First-principles data

perovskite KMgF3 (Pm-3m), at 6 GPa by GGA-PBE (remark: doubtful) -> hole effective mass (harmonic mean over directions) 2.490 m_e
AlGa2P2As (P3m1) by GGA-PBEsol -> hole effective mass (harmonic mean over directions) 0.224 m_e, modulus of rigidity (Hill average) 47.38 GPa, Hill-averaged Young's modulus 118.8 GPa, elastic stiffness constant C11 151.9 GPa, elastic stiffness constant C12 48.70 GPa
SnHfS4 (P-3m1) by GGA-PBE -> hole effective mass (harmonic mean over directions) 0.790 m_e
copper(I) chloride (F-43m), at the lattice parameters of CuBr by GFN1-xTB (tight binding) (remark: doubtful) -> hole effective mass (harmonic mean over directions) 3.936 m_e; vs measured: unstrained CuCl (F-43m): hole mass 2 m_e (experimental value from a literature table)
AlGa2PAs2 (I-4m2) by PBE+D3 -> hole effective mass (harmonic mean over directions) 0.181 m_e
Na3HF2 (C2/m), +1.6% uniaxial strain along [100], other dimensions held by GGA-PBE (remark: doubtful) -> hole effective mass (harmonic mean over directions) 3.208 m_e
Cd2MgTe3 (I-4m2) by DFT-LDA -> hole effective mass (harmonic mean over directions) 0.229 m_e
β-cristobalite silica (I-42d) by r2SCAN meta-GGA -> hole effective mass (harmonic mean over directions) 3.165 m_e
Al3In3P2As4 (Cm), (010) plane strained biaxially by -0.8% by PBEsol+D3 -> hole effective mass (harmonic mean over directions) 0.189 m_e
normal spinel magnesium aluminate, (001) plane strained biaxially by -1.5% by GGA-PBEsol (remark: doubtful) -> hole effective mass (harmonic mean over directions) 2.206 m_e
GeTiO4 (F-43m) by r2SCAN meta-GGA (remark: doubtful) -> hole effective mass (harmonic mean over directions) 2.287 m_e
ordered Ga0.25Al0.75N (P3m1) by revPBE -> hole effective mass (harmonic mean over directions) 0.707 m_e
Ga2InN3 (P6_3/mcm) by r2SCAN+rVV10 (remark: doubtful) -> hole effective mass (harmonic mean over directions) 2.275 m_e
potassium antimonide (P6_3/mmc) by PBE+D3(BJ) (remark: doubtful) -> hole effective mass (harmonic mean over directions) 1.368 m_e
calcite-type scandium borate (R-3c) by GGA-PBE -> hole effective mass (harmonic mean over directions) 1.716 m_e
NbY3O7 (Cmmm), at 5 GPa by GGA-PBE -> hole effective mass (harmonic mean over directions) 1.524 m_e
NaCsS (P4/nmm), at 1.5 GPa by GGA-PBEsol -> hole effective mass (harmonic mean over directions) 1.201 m_e
zirconium dioxide (P4_2/nmc), +1% [110] uniaxial strain by mBJ (remark: doubtful) -> hole effective mass (harmonic mean over directions) 1.605 m_e
anatase TiO2 (I41/amd), +2% biaxial strain in the (001) plane, other dimensions held by r2SCAN meta-GGA -> hole effective mass (harmonic mean over directions) 1.468 m_e, E_strain 13.19 meV atom⁻¹, mean biaxial stress (tension positive) 9.227 GPa; vs measured: unstrained TiO2 (anatase, I41/amd): hole mass 0.8 m_e (298 K)
HfZrSi2O8 (I-4m2) by GGA-PBEsol -> hole effective mass (harmonic mean over directions) 2.338 m_e, max. Γ phonon freq. (computed cell) 1008 cm-1, HfSiO4–ZrSiO4 mixing energy (I41/amd endmembers as reference) 0.502 meV atom⁻¹
CuAu-type In0.5Ga0.5P, (001) plane strained biaxially by -1% by GGA-PBEsol -> hole effective mass (harmonic mean over directions) 0.162 m_e, modulus of rigidity (Hill average) 40.28 GPa, Hill-averaged Young's modulus 103.1 GPa, elastic stiffness constant C11 139.7 GPa, elastic stiffness constant C12 33.24 GPa
zinc silicon nitride (R3m) by PBEsol+D3(BJ) -> hole effective mass (harmonic mean over directions) 0.573 m_e
GaAlP2 (P-4m2), +2.4% biaxial strain in the (110) plane by GGA-PBEsol -> hole effective mass (harmonic mean over directions) 0.254 m_e, modulus of rigidity (Hill average) 48.21 GPa, Hill-averaged Young's modulus 119.9 GPa, E_strain 8.816 meV atom⁻¹, ν (Hill average) 0.243
zinc indium selenide (I-4) by mBJ -> hole effective mass (harmonic mean over directions) 0.403 m_e
wurtzite aluminum nitride by revPBE -> hole effective mass (harmonic mean over directions) 0.664 m_e
ordered Mg0.5Cd0.5Se (P3m1), at the lattice parameters of MgZnSe2 by MS2 -> hole effective mass (harmonic mean over directions) 0.420 m_e
ordered Sc0.5Al0.5N (P4/mmm), +3.6% [110] uniaxial strain by WC -> hole effective mass (harmonic mean over directions) 0.292 m_e
CdCS3 (R-3c) by r2SCAN meta-GGA -> hole effective mass (harmonic mean over directions) 0.941 m_e
NaCl-type silver chloride by r2SCAN meta-GGA -> hole effective mass (harmonic mean over directions) 0.713 m_e
Na5Li3Te4 (P-43m) by r2SCAN meta-GGA -> hole effective mass (harmonic mean over directions) 0.668 m_e
In2YN3 (P-3m1) by GGA-PBEsol (remark: doubtful) -> hole effective mass (harmonic mean over directions) 0.654 m_e
ScInCu2O4 (C2/m), at the lattice parameters of Cu2InAlO4 by AM05+U (remark: doubtful) -> hole effective mass (harmonic mean over directions) 2.586 m_e